Computed values

We ran hybrid DFT (HSE06) on NiCoAs (space group P4/nmm) (remark: doubtful: it includes the strain energy of another functional's geometry) and found that its heat of formation is -0.11 eV atom⁻¹.
When KNaPu2Br8 (space group P2/m) is calculated with hybrid DFT (HSE06), the calculated lowest direct bandgap is 3.44 eV.
When SrHfO3/SrZrO3 on SrHfO3(001) is calculated with a dielectric-dependent hybrid + spin-orbit coupling (remark: this method failed a lab check: barrier for electrons), the ΔEc (SrZrO₃ relative to SrHfO₃) is -0.536 eV.
We ran DFT (r2SCAN) on Co2N (space group Pnnm) and found that its ratio of bulk modulus to shear modulus is 2.02, its speed of longitudinal sound waves is 6.44 km s⁻¹, its S-wave velocity VS is 3.52 km s⁻¹, its average elastic wave velocity vm is 3.92 km s⁻¹, its T_Debye is 558 K and its theoretical minimum κL is 1.7 W/m-K.
We ran DFT (r2SCAN) on the (001) Pt₂WTa surface (space group I4̄m2) and found that its specific surface energy is 2.38 J m-2.
When Ir₂ZnTe₄ (space group Fd3̄m) is calculated with r2SCAN shifted to the HSE06 gap + spin-orbit coupling, the static index of refraction (electronic only) is 3.66, the optical dielectric constant is 13.4, the refractive index at 589 nm is 4.47, the direct absorption onset at α = 1 μm⁻¹ is 1.26 eV, the calculated absorption onset energy minus bandgap is 0.53 eV and the direct absorption onset at α = 10 μm⁻¹ is 1.88 eV.
We ran r2SCAN+rVV10 on TiInTe₂ (space group P3̄m1) and found that its shear elastic modulus is 19.1 GPa, its Young's modulus of elasticity is 49.4 GPa, its Poisson's ratio σ is 0.29, its theoretical density is 6.24 g cm⁻³, its modulus of hydrostatic compression is 39.5 GPa and its universal anisotropic index is 0.50.
We ran HSE06 + spin-orbit coupling on TiSe₃ (space group P2₁/m) and found that its thermopower S (undoped, T = 300 K) is -201 μV/K, its thermopower S (undoped, T = 600 K) is -192 μV/K and its thermopower S (undoped, T = 900 K) is -180 μV/K.
When RhCeAs (space group Pnma) is calculated with revPBE, the mean atomic volume is 20.6 Å³ per atom. In experiments on it, the volume is 19.92 Å³/atom (diffraction).
When holes in Pb₂KBr₅ (space group I4/mcm) is calculated with r2SCAN + spin-orbit coupling, the Seebeck coefficient α for a doping density of 1e+18/cm³ at 600 K is 771 μV/K, the Seebeck coefficient α for a doping density of 1e+19/cm³ at 600 K is 573 μV/K, the Seebeck coefficient α for a doping density of 1e+20/cm³ at 600 K is 374 μV/K and the Seebeck coefficient α for a doping density of 1e+21/cm³ at 600 K is 174 μV/K.
We ran HSE06 + spin-orbit coupling on holes in Al2SiO (space group I-42d) and found that its (S²σ/τ)_max at room temperature is 7.5 ×10¹⁰ W/(m K² s), its (S²σ/τ)_max at T = 600 K is 24 ×10¹⁰ W/(m K² s) and its (S²σ/τ)_max at T = 900 K is 43 ×10¹⁰ W/(m K² s).
We ran DFT (r2SCAN) on Al₅Rh (space group I4/mcm) (remark: metallic, and in good metals electrons carry most of the heat) and found that its electronic thermal conductivity from the Wiedemann–Franz law at room temperature is 17 W/m-K, its ratio of bulk modulus to shear modulus is 2.27, its speed of longitudinal sound waves is 6.63 km s⁻¹, its S-wave velocity VS is 3.49 km s⁻¹, its average elastic wave velocity vm is 3.91 km s⁻¹, its T_Debye is 457 K and its theoretical minimum κL is 1.2 W/m-K.
When Eu2BrClF2 (space group P4mm) (at 600 K) is calculated with DFT (r2SCAN), the third-order anharmonic force in classically sampled thermal configurations as a percent of the harmonic force is 28, the percent of heat-carrying phonon scattering due to four-phonon processes is 17 and the coherences' conductivity κC as a percentage of total lattice thermal conductivity is 15.
We ran r2SCAN+rVV10 shifted to the HSE06 gap on Cs2AmO2Cl4 (space group C2/m) and found that its static index of refraction (electronic only) is 1.78, its optical dielectric constant is 3.17, its refractive index at 589 nm is 1.84, its birefringence in the long-wavelength limit is 0.057, its Δn at 589 nm is 0.094 and its direct absorption onset at α = 1 μm⁻¹ is 2.73 eV.
When La2MnAlO6 (space group P4/mmm) is calculated with hybrid DFT (HSE06) (remark: doubtful: it includes the strain energy of another functional's geometry), the heat of formation is -3.03 eV atom⁻¹.
We ran DFT (PBEsol) on Sn₂OF₂ (space group P4₂/nmc) and found that its electron effective mass is 0.47 m_0.